r²SCAN+D4 predicts that SiC2N4 in Pn-3m has a lowest optical phonon frequency at Γ (imaginary shown as negative) of -78.15 cm-1, a mean electronic dielectric constant ε∞ of 2.474, an isotropically averaged refractive index n(λ → ∞) of 1.573 and an optical anisotropy Δn (ne − no) of 0.000.
r²SCAN gives Sc5TiRu6 in Immm a ΔHf of -0.61 eV/atom.
r²SCAN+rVV10 gives Y4BiP2 in Cmcm a volume scaling exponent of the magnetic moment of -4.68 and a K of 74.8 GPa.
mBJ gives naquite (FeSi) (ε_biax = +3% in the (001) plane, all other strains zero) a computed lowest direct band-gap energy E_dir of 0.371 eV. Experimentally, unstrained FeSi (cubic FeSi (B20), P213) has a smallest direct gap of 0.07 eV (single crystal, 7 K, spectroscopic ellipsometry).
GGA-PBE gives antifluorite Be2C an elastic stiffness c33 of 572 GPa, an elastic stiffness c44 of 203 GPa and an elastic stiffness c66 of 203 GPa.
r²SCAN+rVV10 gives AlI3 in P2_1/c an aluminum 3p occupation number per atom of 1.7, an iodine 5p occupation number per atom of 5.2 and an iodine 5p band centre (filled states only, valence band top at zero) of -1.55 eV.
r²SCAN predicts that CsCaP3O9 in Pnma (temp. 300 K) has a size of cubic forces relative to harmonic forces in per cent for classical thermal motion of 13.
r²SCAN+rVV10 gives Cs2MnPo2S6 in P6_3/mcm a μ_0M_s of 0.18 T.
r²SCAN+U predicts that V(SO4)F in P-1 has a NV (300 K) of 1e+20 cm⁻³, a VB1–VB2 splitting in the spin channel of the VBM of 0.09 eV and a magnitude of the VBM offset between spin channels of 1.77 eV.
r²SCAN gives Ru2ZnSn in Fm-3m a R(450 nm) of 45 %, a R(550 nm) of 45 %, a R(633 nm) of 34 % and a R(650 nm) of 31 %.
r²SCAN+U predicts that FeF3 in Pm-3m has an avg. Bader charge (Fe) of 2.19 e and an avg. Bader charge (F) of -0.73 e.
r²SCAN gives LiDyP4O12 in C2/c (at 600 K) a frequency ω at which the normalized cumulative κL reaches 50% of 57 cm-1 and a frequency ω at which the normalized cumulative κL reaches 90% of 535 cm-1.
r²SCAN+rVV10 predicts that C15H13CdN3O5S in P-1 has a mean atomic volume of 9.7 Å3/atom.
r²SCAN predicts that TlRu2O8 in C2/m has an electronic DOS at the Fermi energy of 0.60 per eV per atom.
HSE gives a (110)-oriented Ga4AsP3 surface in P-43m (Ga2AsP-terminated, with Ga2P2 beneath, from the bulk band edges) a VBM depth below vacuum of 5.61 eV.
r²SCAN predicts that ThCr2Si2-type BaRu2As2 has an electric field gradient Vzz at Ba of -11.8 ×10²¹ V/m², an asymmetry parameter of the electric field gradient at Ba of 0.00, a Ba quadrupolar coupling magnitude of 67.3 MHz, a highest-frequency Ba NQR line of 33.7 MHz, an electric field gradient Vzz at Ru of 4.39 ×10²¹ V/m² and an asymmetry parameter of the electric field gradient at Ru of 0.00.
r²SCAN+U+rVV10 gives NaLiVBr6 in C2 a μ_0M_s of 0.049 T.
r²SCAN+rVV10 predicts that C8H7N3O2 in P-1 has an E_above_hull of 267 meV per atom, a cohesive energy of 5.07 eV/atom and a theoretical density of 1.58 g/cm³.
r²SCAN+rVV10 predicts that a (001)-oriented BaLaCuTe3 surface in Pnma (Ba-terminated, with Te beneath) has a surface relaxation Δz of the outer Ba atoms (relative to the slab center, outward positive) of -0.68 angstrom.
r²SCAN predicts that SrMg2(PO4)2 in P-3 has a position of the strongest infrared absorption band of 999 cm-1, an integrated molar absorption coefficient of the strongest IR band of 3207 km/mol, a sum of infrared (IR) band intensities of 7582 km/mol and a maximum polar-mode LO frequency ωLO of 1262 cm-1.
HSE gives Cs2LiPS4 in Fddd a computed direct gap Eg^dir of 3.86 eV and a computed band gap with SOC of 3.86 eV.
r²SCAN+rVV10 gives Tl4Ac3ScS8 in R-3m an avg. Bader charge (Tl) of 0.59 e, an avg. Bader charge (Sc) of 1.90 e, an avg. Bader charge (Ac) of 2.04 e and an avg. Bader charge (S) of -1.30 e.
HSE gives Cs2ThIBr5 in Cm (remark: doubtful: it includes the strain energy of another functional's geometry) an alloy formation enthalpy from the P-3m1 parent compounds Cs2ThI6 and Cs2ThBr6 of 2.575 meV per atom.
r²SCAN+rVV10 gives Rb3K2BaBr6 in C2/m an unscreened intraband plasma energy of 1.83 eV, a minimum unscreened plasma energy over polarizations of 1.33 eV, a lowest plasmon frequency of 1.43 eV, an interband transition threshold of 5.89 eV, an energy width of the transparent range above the plasmon of 4.47 eV and a fraction of incident sunlight absorbed by an opaque specimen of 83 %.